DFT results

* K2CoVF6 (I4/mmm, tetragonal): r²SCAN+rVV10 maximum atomic magnetic moment μ_max 2.44 μB, saturation magnetization 0.00 T, energetic preference for ferromagnetism over the lowest-lying alternative ordering -56 meV per magnetic atom
* SrMnGe (P4/nmm, tetragonal): r2SCAN maximum atomic magnetic moment μ_max 4.03 μB, saturation magnetization 0.00 T, energetic preference for ferromagnetism over the lowest-lying alternative ordering -280.1 meV per magnetic atom; vs measured: ordered moment = 3.29 μB (powder, for Mn, neutron diffraction)